Cs2RhBr5 in P4/mmm by PBEsol+DMFT => electronic heat capacity coefficient γ 8.784 mJ/(mol K²)
TiCr2O6 in P-31m by PBEsol+DMFT => electronic heat capacity coefficient γ 86.265 mJ/(mol K²)
Nb4CO2N in P4/mmm by PBEsol+DMFT => electronic heat capacity coefficient γ 8.488 mJ/(mol K²)
Pd4Ag3 in I4/mmm by PBEsol+DMFT => electronic heat capacity coefficient γ 8.281 mJ/(mol K²)
SrHfCoAs2 in I-4m2 by PBEsol+DMFT => electronic heat capacity coefficient γ 15.565 mJ/(mol K²)
IrMo7 in Fm-3m by PBEsol+DMFT => electronic heat capacity coefficient γ 25.472 mJ/(mol K²)
CrFe3S4 in P-43m by PBEsol+DMFT => electronic heat capacity coefficient γ 44.808 mJ/(mol K²)
VW2N3 in Cm, in the unit cell of TaW2N3 by PBEsol+DMFT => electronic heat capacity coefficient γ 11.262 mJ/(mol K²)
Co3Pt5 in P4/mmm by PBEsol+DMFT => electronic heat capacity coefficient γ 130.56 mJ/(mol K²)
VWCN in Amm2, on the lattice of NbWCN by PBEsol+DMFT => electronic heat capacity coefficient γ 1.644 mJ/(mol K²)
Cr2Mn, film, in (0001) orientation,, ~12 Å thick ({111} of the parent cubic lattice) by PBEsol+DMFT => electronic heat capacity coefficient γ 14.649 mJ/(mol K²)
W4Ru3Ni in Fmmm by PBEsol+DMFT => electronic heat capacity coefficient γ 15.120 mJ/(mol K²)
PtNi4Cu4 in I4/mmm by PBEsol+DMFT => electronic heat capacity coefficient γ 31.986 mJ/(mol K²)
molybdenum digermanide (MoGe2) in P6_222, in the unit cell of TaGe2 by PBEsol+DMFT => electronic heat capacity coefficient γ 1.911 mJ/(mol K²)
Co4Al3Si in P4/mmm, at 2.5 GPa by PBEsol+DMFT => electronic heat capacity coefficient γ 22.272 mJ/(mol K²)
LaPdCuGa in R3m by PBEsol+DMFT => electronic heat capacity coefficient γ 5.984 mJ/(mol K²)
IrNi4, film, in (100) orientation,, ~8 Å thick ({310} of the parent cubic lattice) by PBEsol+DMFT => electronic heat capacity coefficient γ 55.50 mJ/(mol K²)
HfCo2Si2 in I4/mmm by PBEsol+DMFT => electronic heat capacity coefficient γ 7.415 mJ/(mol K²)
Rh3Pt in I4/mmm by PBEsol+DMFT => electronic heat capacity coefficient γ 15.560 mJ/(mol K²)
RuRhFe2P4 in Pm by PBEsol+DMFT => electronic heat capacity coefficient γ 12.008 mJ/(mol K²)
V3Ru2 in P4/mmm by PBEsol+DMFT => electronic heat capacity coefficient γ 15.850 mJ/(mol K²)
Cr4AuGeC2 in P-6m2 by PBEsol+DMFT => electronic heat capacity coefficient γ 23.592 mJ/(mol K²)
Ir5Ni in Pm, 4 GPa by PBEsol+DMFT => electronic heat capacity coefficient γ 19.710 mJ/(mol K²)
CoPdNi4 in C2/m by PBEsol+DMFT => electronic heat capacity coefficient γ 161.34 mJ/(mol K²)
CuAl2-type dichromium boride (Cr2B), (101) facet, 6.5 Å slab by PBEsol+DMFT => electronic heat capacity coefficient γ 9.681 mJ/(mol K²)
BaLa2Ru in R3m by PBEsol+DMFT => electronic heat capacity coefficient γ 6.184 mJ/(mol K²)
LaCoIn5 in P4/mmm by PBEsol+DMFT => electronic heat capacity coefficient γ 7.693 mJ/(mol K²)
Mg2Cu3S4Te in R3m by PBEsol+DMFT => electronic heat capacity coefficient γ 13.82 mJ/(mol K²)
NbRhSb in F-43m by PBEsol+DMFT => electronic heat capacity coefficient γ 16.419 mJ/(mol K²)
face-centered cubic metallic rhodium (Rh) by PBEsol+DMFT => electronic heat capacity coefficient γ 3.777 mJ/(mol K²) [observed: Sommerfeld coefficient 4.65 mJ/(mol K²) (from 1.8 to 4.2 K, from the heat capacity)]
VTiCN in R-3m by PBEsol+DMFT => electronic heat capacity coefficient γ 5.972 mJ/(mol K²)
nickel monosilicide (NiSi) in P4/nmm by PBEsol+DMFT => electronic heat capacity coefficient γ 1.434 mJ/(mol K²) [observed: NiSi (Pnma): Sommerfeld coefficient 1.73 mJ/(mol K²)]